At the r²SCAN level, Y3Pd12Ag [P4/mmm, #123] shows a product of resistivity and electron mean free path along the least favourable axis of 27.5 ×10⁻¹⁶ Ω m². At the r2SCAN with HSE06 band edges level, magnesium on the copper site (Mg_Cu) in CuMg2InS4 [I-42m, #121] (remark: further charges may be stable) shows an unpaired electron number in the q = +1 state of 0.00 and an unpaired electron number in the q = 0 state of 1. According to GGA-PBEsol, TiTa2Ir [P4_2/mmc, #131] has a min. optical phonon freq. at Γ (imag. as negative) of 103.7 cm-1, an ab-plane electron-phonon resistivity at 300 K of 27.07 micro-ohm cm, a phonon contribution to the c-axis resistivity at 300 K of 21.16 micro-ohm cm, a dimensionless electron–phonon coupling λ_el-ph of 0.370 and an electron mean free path (EMFP) at 300 K of 5.138 nm. At the r²SCAN level, Sc2Ir [Pnma, #62] shows an unscreened free-electron (Drude) plasma energy of 2.33 eV, a minimum Drude plasma frequency over polarization directions of 2.12 eV, a lowest volume plasmon energy E_p of 12.44 eV, a solar absorptance α_s (opaque) of 48 %, a luminous transmittance of a 10 nm thick film of 29 % and an energy width ΔE of the hyperbolic window of 0.00 eV. According to r²SCAN, Ca2RhPd3Ge4 [P-4m2] has a minimum Pd–Ge interatomic distance of 2.48 Å, a minimum Rh–Ge interatomic distance of 2.49 Å and a minimum Ca–Pd interatomic distance of 3.16 Å. At the HSE06+D3 level, cubic CsPbCl3 shows a theoretical E_g (direct) of 2.65 eV. At the r²SCAN level, Zr4PtC2 [Cmcm, #63] shows a V_zz(C) of 0.22 ×10²¹ V/m². At the AM05 level, B3AsSb2 [Cm, #8] shows a density of states within about 0.2 eV of the Fermi energy of 0.150 states/eV per atom. According to r2SCAN+rVV10 shifted to the HSE06 gap, CsRbGeSe3 [C2/m, #12] has a RI at 589 nm (along b) of 2.09, a real part of the refractive index at 589 nm with the electric field 10° off the a axis of 2.22 and a principal refractive index at 589 nm (axis nearly normal to the ab plane) of 2.25. According to r2SCAN+U, CaMg14CoO16 [P4/mmm, #123] has a ratio of bulk modulus to shear modulus of 1.31, a v_l of 9.36 km/s, a v_t of 5.75 km/s, an average speed of sound of 6.35 km/s, a θ_D of 888 K and a theoretical minimum κ_L of 2.6 W m⁻¹ K⁻¹. According to r²SCAN, HfZr5In4 [P4/mmm, #123] has a real part of the dielectric function at 633 nm of 1.2 and an imaginary part of the relative permittivity at 633 nm of 18. According to HSE, NaMgRhF6 [P-31c, #163] has a theoretical E_g (direct) of 4.73 eV and a theoretical band gap including spin-orbit coupling of 4.66 eV. At the r²SCAN level, Zr4CN [I4_1md, #109] shows an average interband ε₂ between 800 and 2500 nm of 22. According to r2SCAN+rVV10, C7H9Cl3GaN [P-1, #2] has an effective hole mass along a direction 3° from the a axis of 2.4 m0, a hole mass 18° off [01−1] of 28 m0 and a hole mass 18° off [1−1−1] of 42 m0. According to r²SCAN, Ti8WGa2 [C2/m, #12] has a D(E_F) of 0.84 per eV per atom. According to HSE, Y8PtTe4Se3 [R-3m, #166] has a theoretical band gap including spin-orbit coupling of 0.00 eV. At the r2SCAN + SOC level, holes in KPt2Se3 [R-3m] (remark: The undoped crystal's own electrons and holes change the coefficient by 10 μV/K or more up to 10¹⁹ per cm³ at 900 K, and the second set's often at heavier doping and lower temperature too. Those values, of which some even have their sign reversed, hang on the gap, and on giving electrons and holes the same relaxation time. r2SCAN usually makes a gap too narrow. HSE06 gives these bands a gap of 1.44 eV) shows a thermopower S with 1e+18 carriers/cm³ at 900 K of -112 uV/K, a thermopower S with 1e+19 carriers/cm³ at 900 K of 504 uV/K, a thermopower S with 1e+20 carriers/cm³ at 900 K of 348 uV/K and a thermopower S with 1e+21 carriers/cm³ at 900 K of 158 uV/K. At the r²SCAN level, MgRhPuO6 [P-31c] shows a DOS effective mass m_d* of the conduction band of 13 m0, an effective density of states at the conduction band edge at 300 K of 1.2e+21 cm^-3, an energy of the next same-spin conduction band above the lowest conduction band of 0.07 eV, an effective mass (holes) of 3.2 m0, a DOS effective mass m*_DOS (holes) of 5.6 m0 and a 300 K effective density of valence-band states N_V of 3.4e+20 cm^-3. In the lab, HfGeO4 (I41/a) shows a bulk modulus of 242 GPa (high-pressure angle-dispersive powder X-ray diffraction). According to r2SCAN, Reuss's bound at 300 K, HfGeO4 [I4_1/a, #88] has a bulk modulus (Reuss bound) at 300 K calculated with r²SCAN of 227.4 GPa. According to MACE-MPA-0+D3(BJ) (machine-learned potential), Cs2TlVSe4 [I-42m] (-1.5% uniaxial strain along [110]) has a cell volume per atom of 34 Å3/atom. According to GGA-PBEsol, Hf3Sn2 [P4/mbm, #127] has a C33 of 167.0 GPa, a C44 of 88.31 GPa, a Poisson's ratio from the Hill-averaged bulk and shear moduli of 0.268, a polycrystalline longitudinal elastic wave velocity v_l of 4.217 km/s, an aggregate shear-wave velocity V_S of 2.373 km/s and a Debye temperature from elastic constants of 282.6 K. At the r2SCAN+rVV10 level, Rb2PbHfTe4 [P2/m, #10] shows a cell volume per atom of 36 Å3/atom. According to rSCAN, GaAlBP3 [Imm2, #44] has a CBM effective mass of 0.36 m0. According to HSE, Bi2OS2(150) surface [Cmc2_1, #36] (outermost layer a half layer of O2S2, subsurface Bi, from the bulk band edges) has a VBM depth below vacuum of 5.5 eV.